Task: estimate the r²SCAN+rVV10 result for Cmc21 MoP2(010) on Pm-3m YAg(100).
Answer: work of separation W_sep 3.13 J m-2, closest atomic contact across the interface 2.61 angstrom and Φ(MoP2) − Φ(YAg) 1.65 eV

Q: What does r²SCAN+rVV10 give for Hf0.56Zr0.44O2 glass (remark: a learned potential made the glass)?
A: The harmonic specific heat at 500 K is 0.389 J g⁻¹ K⁻¹ and the harmonic specific heat at 600 K is 0.402 J g⁻¹ K⁻¹.

Task: estimate the r²SCAN result for Ca0.68Zr0.2B0.07P0.05 glass (remark: a learned potential made the glass; the alloy has partly unmixed; this method failed its lab check).
Answer: total thermal conductivity at 300 K 5.38 W/m-K, charge-carrier thermal conductivity at 300 K 5.02 W/m-K and phonon thermal conductivity at 300 K 0.37 W/m-K

Task: estimate the r²SCAN result for Ta6NiRh (#200).
Answer: volume per atom 16.6 Å³/atom

Q: What does r²SCAN give for the Mn3AuN (110) surface (#221) (top layer MnAuN, then 2 Mn and, on the other side, top layer 2 Mn, then MnAuN)?
A: The average surface energy is 1.84 J m-2 and the mean direction-averaged surface stress (tensile positive) is 0.9 N/m.

Task: estimate the GGA-PBEsol result for the Ta2Nb2CrN5 (110) surface (#107) (d_slab = 4.3 Å) (remark: not the ground state).
Answer: E_surf 1.27 J m-2

Task: estimate the r²SCAN result for Li3WN3 (R3m).
Answer: net magnetization 0.00 μ_B/atom

Task: estimate the r²SCAN result for CuAuSn (#216) (at the lattice parameters of CuInSn).
Answer: mean nearest-neighbor separation 2.751 angstrom and average nearest-neighbor distance at the 4-coordinate Au site 2.751 angstrom

Q: What does r²SCAN with HSE06 band edges give for substitutional phosphorus on the arsenic site (P_As) in Hf2RhIrAs2 (#6) (Wyckoff position 1b at (0.62, 0.5, 0.38), most favourable chemical potential limit for the defect)?
A: The formation energy for EF in the middle of the band gap is 0.65 eV.

Task: estimate the r²SCAN+rVV10 result for Tl5Hg2I4Br5 (#140).
Answer: formation energy per atom -0.73 eV per atom

Task: estimate the r²SCAN + spin-orbit coupling result for Lu2CCl2 (#166) (remark: The undoped crystal's own electrons and holes change the coefficient by 10 μV/K or more up to 10¹⁹ per cm³ at 900 K, and the second set's often at heavier doping and lower temperature too. Those values hang on the gap, and on giving electrons and holes the same relaxation time. r2SCAN usually makes a gap too narrow. HSE06 gives these bands a gap of 1.68 eV).
Answer: intrinsic S at T = 600 K (DOS scattering model) -973 uV/K and intrinsic S at T = 900 K (DOS scattering model) -680 uV/K

Q: What does r²SCAN + spin-orbit coupling give for C2H2CdClN3 (C2/c)?
A: The spin-orbit-induced spin splitting in the valence band is 0.00 meV, the spin-splitting parameter α of the valence band is 0.00 eV Å, the spin splitting of the conduction band is 0.00 meV and the spin-splitting coefficient α for conduction electrons is 0.00 eV Å.

Q: What does r²SCAN+rVV10 give for Cs8Au3I4 (#12)?
A: The electron effective mass along the b axis is 0.62 mₑ, the electron effective mass along a direction 18° from [001] is 1.2 mₑ and the electron effective mass m* along a direction tilted 18° from the reciprocal axis a* is 1.8 mₑ.

Task: estimate the r²SCAN + spin-orbit coupling result for NbFe4P2 (#136).
Answer: magnetocrystalline anisotropy constant 0.64 MJ/m³, E_MCA 0.085 meV per magnetic atom, μ₀H_a 1.3 T, magnetic hardness parameter √(K/(μ₀M_s²)) 0.75, theoretical (BH)_max 286 kJ/m³ and spin magnetisation 1.20 T

Task: estimate the GGA-PBEsol result for TaAuAl (P4/nmm).
Answer: c33 241.2 GPa, c44 53.79 GPa, ν_VRH 0.350, longitudinal sound speed in the polycrystalline material 4.088 km/s, polycrystalline transverse sound velocity 1.965 km/s and Debye temperature from elastic wave velocities 256.9 K

Task: estimate the GGA-PBEsol result for AgAlSiTe4 (#82).
Answer: low-frequency dielectric constant 12.7

Q: What does r²SCAN + spin-orbit coupling give for Zn3InGaO6 (R3m)?
A: The intrinsic conductivity normalised by the relaxation time τ at 900 K is 0.00056 ×10¹⁸ per Ω m s.

Q: What does r²SCAN give for Sr2IrAuIn4 (#38) (remark: metallic, and in good metals electrons carry most of the heat)?
A: The Pugh's ductility index (B/G) is 1.99, the longitudinal wave speed cL is 3.29 km/s, the sound velocity vT (shear mode) is 1.81 km/s, the average sound velocity is 2.02 km/s, the Debye characteristic temperature is 205 K and the minimum lattice thermal conductivity κ_min is 0.45 W/m-K.

Q: What does LDA+U give for MgZn2In2Se6 (#1)?
A: The computed energy band gap is 0.87 eV.

Task: estimate the r²SCAN shifted to the HSE06 gap + spin-orbit coupling result for BiGaAl2Se6 (#15).
Answer: computed blueshift of the absorption onset from the bandgap 0.01 eV, photon energy hν at the 10 per micron onset of direct absorption 2.19 eV, 589 nm absorption coefficient due to k-conserving transitions 6.5 per μm and photovoltaic efficiency limit of a 0.5 μm film from direct optical transitions 22.9 %

Task: estimate the r²SCAN result for NaLa2(CO3)3F (#187).
Answer: 298 K rms displacement ⟨u_c²⟩^(1/2) of sodium atoms 0.100 angstrom, rms vibrational amplitude of sodium in a direction perpendicular to c at 298 K 0.131 angstrom, 298 K rms displacement ⟨u_c²⟩^(1/2) of lanthanum atoms 0.074 angstrom, rms vibrational amplitude of lanthanum in a direction perpendicular to c at 298 K 0.075 angstrom, 298 K rms displacement ⟨u_c²⟩^(1/2) of carbon atoms 0.091 angstrom and rms vibrational amplitude of carbon in a direction perpendicular to c at 298 K 0.081 angstrom

Q: What does r²SCAN+rVV10 give for Ag2ICl2 (Immm)?
A: The maximum ρλ over the transport axes is 362 ×10⁻¹⁶ Ω m².

Q: What does r²SCAN give for LaCr4N4 (#87)?
A: The shear modulus G is 130 GPa, the elastic modulus is 315 GPa, the ν is 0.21, the volumetric mass density is 6.64 g/cm3, the K is 183 GPa and the universal elastic anisotropy index is 0.05.

Task: estimate the optB88-vdW result for MgCd3S3Se (#47) (ε_biax = -0.75% in the (100) plane).
Answer: volume per atom 20.8 Å³/atom

Task: estimate the r²SCAN result for Ca8AgZn2 (#12).
Answer: mean Ca Bader volume 20.3 Å^3, mean Ag Bader volume 66.8 Å^3 and mean Zn Bader volume 62.0 Å^3

Q: What does r²SCAN give for La3Ni6Ga2 (Im-3m)?
A: The 4s orbital population per Ga atom (occupied states) is 1.2, the mean energy of the filled gallium 4s states measured from the Fermi level is -7.00 eV, the 4p orbital population per Ga atom (occupied states) is 2.3 and the mean energy of the filled gallium 4p states measured from the Fermi level is -2.91 eV.

Q: What does r²SCAN+rVV10 give for C7H8N2O3S (#2)?
A: The elastic constant C45 is -1.7 GPa, the elastic constant C46 is 0.6 GPa and the elastic constant C56 is 2.8 GPa.

Q: What does r²SCAN give for Rb2TeF8 (#44)?
A: The effective electron mass in the a direction is 1.2 mₑ, the electron effective mass along the b axis is 1.3 mₑ and the electron effective mass along the c axis is 1.7 mₑ.

Measurements on unstrained Bi2S3 (Pnma) find a volume of 25.11 Å³/atom (diffraction).
Task: estimate the PET-OMAD-S (machine-learned potential) result for Bi2S3 (bismuth(III) sulfide) (#159) (ε_biax = +0.8% in the (0001) plane).
Answer: volume per atom 25.3 Å³/atom

Task: estimate the r²SCAN result for ScIn3S6 (R3).
Answer: volumetric mass density 4.38 g/cm3, formation energy ΔEcp relative to the most competing phases 38 meV/atom and crystal binding energy relative to isolated atoms 3.97 eV per atom

Q: What does r²SCAN+D3(BJ) give for the (100) surface of InGa2P3 (C2/m) (6.0 Å film) (remark: doubtful: it includes the strain energy of another functional's geometry)?
A: The E_surf is 0.94 J m-2.

Task: estimate the r²SCAN+rVV10 result for C11H6N2O (#14).
Answer: shortest C–H distance 1.07 angstrom, shortest C–N distance 1.16 angstrom, NN C–C separation 1.20 angstrom and shortest C–O distance 1.34 angstrom